Compound & Symmetry & System & Functional & Result & observed \\
\hline
hexagonal BaCoO₃ & P6₃/mmc & double counting: following, kelvin: 600 & PBEsol+DMFT at 600 K, paramagnetic & paramagnet's gap by DMFT 0.0 eV; mass enhancement by DMFT 2.4; electronic heat capacity coefficient γ by DMFT, per formula unit 48.6 mJ/(mol K²); paramagnet's largest lasting local moment along one axis by DMFT 0.8 μB; largest instantaneous local moment along one axis by DMFT 1.57 μB & - \\
TiMn2Pt3Sb3 & Imm2 & double counting: fixed, kelvin: 600 & PBEsol+DMFT at 600 K with a fixed double counting, paramagnetic & paramagnet's gap by DMFT 0.0 eV; paramagnet's largest lasting local moment along one axis by DMFT 4.0 μB; largest instantaneous local moment along one axis by DMFT 4.08 μB & - \\
hexagonal Co₄NiPt & P6̄ & double counting: fixed, kelvin: 600 & PBEsol+DMFT at 600 K with a fixed double counting, paramagnetic & paramagnet's gap by DMFT 0.0 eV; mass enhancement by DMFT 2.3; electronic heat capacity coefficient γ by DMFT, per formula unit 112.3 mJ/(mol K²); paramagnet's largest lasting local moment along one axis by DMFT 1.0 μB; largest instantaneous local moment along one axis by DMFT 1.68 μB & - \\
CoPtO4 & Fdd2 & double counting: following, kelvin: 600 & PBEsol+DMFT at 600 K, paramagnetic & paramagnet's gap by DMFT 0.0 eV; mass enhancement by DMFT 1.1; electronic heat capacity coefficient γ by DMFT, per formula unit 12.5 mJ/(mol K²); paramagnet's largest lasting local moment along one axis by DMFT 0.2 μB; largest instantaneous local moment along one axis by DMFT 1.25 μB & - \\
Ni7O8 & Fm-3m & u: 7.0, double counting: fixed, kelvin: 1200 & PBEsol+DMFT at 1200 K with U = 7 eV and a fixed double counting, paramagnetic & paramagnet's gap by DMFT 0.4 eV; paramagnet's largest lasting local moment along one axis by DMFT 1.8 μB; largest instantaneous local moment along one axis by DMFT 1.83 μB & - \\
Ac2NiMnO6 & I4/m & double counting: following, kelvin: 600 & PBEsol+DMFT at 600 K, paramagnetic & paramagnet's gap by DMFT 2.3 eV; paramagnet's largest lasting local moment along one axis by DMFT 3.0 μB; largest instantaneous local moment along one axis by DMFT 3.16 μB & - \\
SrLa2Ti2O7 & I4/mmm & double counting: following, kelvin: 600 & PBEsol+DMFT at 600 K, paramagnetic & paramagnet's gap by DMFT 0.0 eV; mass enhancement by DMFT 1.6; electronic heat capacity coefficient γ by DMFT, per formula unit 21.1 mJ/(mol K²); paramagnet's largest lasting local moment along one axis by DMFT 0.3 μB; largest instantaneous local moment along one axis by DMFT 1.32 μB & - \\
tetragonal GdFeSi & P4/nmm & double counting: fixed, kelvin: 600 & PBEsol+DMFT at 600 K with a fixed double counting, paramagnetic & paramagnet's gap by DMFT 0.0 eV; mass enhancement by DMFT 2.4; electronic heat capacity coefficient γ by DMFT, per formula unit 21.7 mJ/(mol K²); lasting local moment by DMFT 1.2 μB; instantaneous local moment by DMFT 2.09 μB & - \\
orthorhombic Li₂MnO₂ & Immm & double counting: following, kelvin: 600 & PBEsol+DMFT at 600 K with no U on the anions, paramagnetic & paramagnet's gap by DMFT 0.0 eV; paramagnet's largest lasting local moment along one axis by DMFT 3.5 μB; largest instantaneous local moment along one axis by DMFT 3.61 μB & - \\
RbMn4AsSe3 & Amm2 & double counting: following, kelvin: 600 & PBEsol+DMFT at 600 K, paramagnetic & paramagnet's gap by DMFT 2.0 eV; paramagnet's largest lasting local moment along one axis by DMFT 4.7 μB; largest instantaneous local moment along one axis by DMFT 4.70 μB & - \\
SrCo2H6 & P-31m & double counting: fixed, kelvin: 600 & PBEsol+DMFT at 600 K with a fixed double counting, paramagnetic & paramagnet's gap by DMFT 0.0 eV; mass enhancement by DMFT 1.9; electronic heat capacity coefficient γ by DMFT, per formula unit 42.5 mJ/(mol K²); paramagnet's largest lasting local moment along one axis by DMFT 0.6 μB; largest instantaneous local moment along one axis by DMFT 1.46 μB & - \\
tetragonal Ac₂AgO₄ & I4/mmm & double counting: following, kelvin: 600 & PBEsol+DMFT at 600 K, paramagnetic & paramagnet's gap by DMFT 0.0 eV; mass enhancement by DMFT 1.2; electronic heat capacity coefficient γ by DMFT, per formula unit 2.5 mJ/(mol K²); paramagnet's largest lasting local moment along one axis by DMFT 0.1 μB; largest instantaneous local moment along one axis by DMFT 0.68 μB & - \\
orthorhombic ReMnSi & Pnma & double counting: fixed, kelvin: 600 & PBEsol+DMFT at 600 K with a fixed double counting, paramagnetic & paramagnet's gap by DMFT 0.0 eV; paramagnet's largest lasting local moment along one axis by DMFT 3.0 μB; largest instantaneous local moment along one axis by DMFT 3.32 μB & - \\
4H-BaRuO3 & P63/mmc & double counting: following, kelvin: 600 & PBEsol+DMFT at 600 K, paramagnetic & paramagnet's gap by DMFT 0.0 eV; mass enhancement by DMFT 1.9; electronic heat capacity coefficient γ by DMFT, per formula unit 21.1 mJ/(mol K²); paramagnet's largest lasting local moment along one axis by DMFT 0.8 μB; largest instantaneous local moment along one axis by DMFT 1.73 μB & - \\
tetragonal YCrFeSi₂ & I4̄m2 & double counting: fixed, kelvin: 600 & PBEsol+DMFT at 600 K with a fixed double counting, paramagnetic & paramagnet's gap by DMFT 0.0 eV; lasting local moment by DMFT 2.1 μB; instantaneous local moment by DMFT 2.81 μB & - \\
cubic VO & Pm3̄m & double counting: following, kelvin: 600 & PBEsol+DMFT at 600 K, paramagnetic & paramagnet's gap by DMFT 0.0 eV; mass enhancement by DMFT 1.6; electronic heat capacity coefficient γ by DMFT, per formula unit 5.3 mJ/(mol K²); paramagnet's largest lasting local moment along one axis by DMFT 0.4 μB; largest instantaneous local moment along one axis by DMFT 1.80 μB & - \\
rhombohedral MnTcO₃ & R3c & j: 0.35, double counting: following, kelvin: 600 & PBEsol+DMFT at 600 K with J = 0.35 eV, paramagnetic & paramagnet's gap by DMFT 0.6 eV; paramagnet's largest lasting local moment along one axis by DMFT 4.8 μB; largest instantaneous local moment along one axis by DMFT 4.79 μB & - \\
monoclinic CuMnCl₄ & P2₁/c & double counting: fixed, kelvin: 600 & PBEsol+DMFT at 600 K with a fixed double counting, paramagnetic & paramagnet's gap by DMFT 0.5 eV; paramagnet's largest lasting local moment along one axis by DMFT 4.7 μB; largest instantaneous local moment along one axis by DMFT 4.74 μB & - \\
cubic Zr₈Fe₄B & Fd3̄m & double counting: fixed, kelvin: 600 & PBEsol+DMFT at 600 K with a fixed double counting, paramagnetic & paramagnet's gap by DMFT 0.0 eV; mass enhancement by DMFT 1.3; electronic heat capacity coefficient γ by DMFT, per formula unit 39.4 mJ/(mol K²); paramagnet's largest lasting local moment along one axis by DMFT 0.4 μB; largest instantaneous local moment along one axis by DMFT 1.90 μB & - \\
rhombohedral LuYFe₃Co & R3m & double counting: fixed, kelvin: 600 & PBEsol+DMFT at 600 K with a fixed double counting, paramagnetic & paramagnet's gap by DMFT 0.0 eV; mass enhancement by DMFT 2.8; electronic heat capacity coefficient γ by DMFT, per formula unit 80.9 mJ/(mol K²); paramagnet's largest lasting local moment along one axis by DMFT 1.4 μB; largest instantaneous local moment along one axis by DMFT 2.21 μB & - \\
monoclinic LiV₂Se₄ & C2/m & double counting: fixed, kelvin: 600 & PBEsol+DMFT at 600 K with a fixed double counting, paramagnetic & paramagnet's gap by DMFT 0.0 eV; mass enhancement by DMFT 2.6; electronic heat capacity coefficient γ by DMFT, per formula unit 57.9 mJ/(mol K²); paramagnet's largest lasting local moment along one axis by DMFT 1.2 μB; largest instantaneous local moment along one axis by DMFT 2.14 μB & - \\
tetragonal Ba₃Mn₂Ni₄As₆ & I4/mmm & double counting: fixed, kelvin: 600 & PBEsol+DMFT at 600 K with a fixed double counting, paramagnetic & paramagnet's gap by DMFT 0.0 eV; paramagnet's largest lasting local moment along one axis by DMFT 3.7 μB; largest instantaneous local moment along one axis by DMFT 3.83 μB & - \\
tetragonal YCu₂O₄ & I4₁/a & double counting: fixed, kelvin: 600 & PBEsol+DMFT at 600 K with a fixed double counting, paramagnetic & paramagnet's gap by DMFT 0.0 eV; mass enhancement by DMFT 2.1; electronic heat capacity coefficient γ by DMFT, per formula unit 18.6 mJ/(mol K²); paramagnet's largest lasting local moment along one axis by DMFT 0.3 μB; largest instantaneous local moment along one axis by DMFT 0.86 μB & - \\
LiNi₂O₄ spinel & - & double counting: following, kelvin: 600 & PBEsol+DMFT at 600 K, paramagnetic & paramagnet's gap by DMFT 0.0 eV; mass enhancement by DMFT 1.7; electronic heat capacity coefficient γ by DMFT, per formula unit 35.1 mJ/(mol K²); paramagnet's largest lasting local moment along one axis by DMFT 0.5 μB; largest instantaneous local moment along one axis by DMFT 1.27 μB & - \\
monoclinic Na₂FeO₃ & C2/m & double counting: following, kelvin: 600 & PBEsol+DMFT at 600 K with no U on the anions, paramagnetic & paramagnet's gap by DMFT 0.7 eV; paramagnet's largest lasting local moment along one axis by DMFT 3.7 μB; largest instantaneous local moment along one axis by DMFT 3.86 μB & - \\
delafossite AgCrO₂ & R3̄m & double counting: following, kelvin: 600 & PBEsol+DMFT at 600 K, paramagnetic & paramagnet's gap by DMFT 2.1 eV; paramagnet's largest lasting local moment along one axis by DMFT 2.9 μB; largest instantaneous local moment along one axis by DMFT 3.06 μB & AgCrO2 (R-3m): band gap = 1.68 eV \\
cubic VCo₂Zn & Fm3̄m & double counting: fixed, kelvin: 600 & PBEsol+DMFT at 600 K with a fixed double counting, paramagnetic & paramagnet's gap by DMFT 0.0 eV; mass enhancement by DMFT 1.7; electronic heat capacity coefficient γ by DMFT, per formula unit 18.1 mJ/(mol K²); paramagnet's largest lasting local moment along one axis by DMFT 0.4 μB; largest instantaneous local moment along one axis by DMFT 1.86 μB & - \\
rhombohedral NiAuF₆ & R3̄ & double counting: following, kelvin: 600 & PBEsol+DMFT at 600 K, paramagnetic & paramagnet's gap by DMFT 0.0 eV; paramagnet's largest lasting local moment along one axis by DMFT 1.9 μB; largest instantaneous local moment along one axis by DMFT 1.92 μB & - \\
monoclinic Li₄CrO₂F₃ & P2₁/m & double counting: following, kelvin: 600 & PBEsol+DMFT at 600 K, paramagnetic & paramagnet's gap by DMFT 2.4 eV; paramagnet's largest lasting local moment along one axis by DMFT 2.9 μB; largest instantaneous local moment along one axis by DMFT 3.03 μB & - \\
tetragonal ZrFe₄P₂ & P4₂/mnm & double counting: fixed, kelvin: 600 & PBEsol+DMFT at 600 K with a fixed double counting, paramagnetic & paramagnet's gap by DMFT 0.0 eV; mass enhancement by DMFT 2.1; electronic heat capacity coefficient γ by DMFT, per formula unit 72.0 mJ/(mol K²); paramagnet's largest lasting local moment along one axis by DMFT 0.9 μB; largest instantaneous local moment along one axis by DMFT 1.97 μB & - \\
tetragonal NbTcO₄ & I4₁md & double counting: following, kelvin: 600 & PBEsol+DMFT at 600 K, paramagnetic & paramagnet's gap by DMFT 0.3 eV; paramagnet's largest lasting local moment along one axis by DMFT 1.6 μB; largest instantaneous local moment along one axis by DMFT 2.07 μB & - \\
SrRu2O6 & P-31m & u: 5.0, j: 0.89, double counting: following, kelvin: 600 & PBEsol+DMFT at 600 K with U = 5 eV and J = 0.89 eV, paramagnetic & paramagnet's gap by DMFT 1.1 eV; paramagnet's largest lasting local moment along one axis by DMFT 2.5 μB; largest instantaneous local moment along one axis by DMFT 2.78 μB & SrRu2O6 (P-31m): band gap = 0.4 eV (single crystal, 10 K, Ru L3 RIXS) \\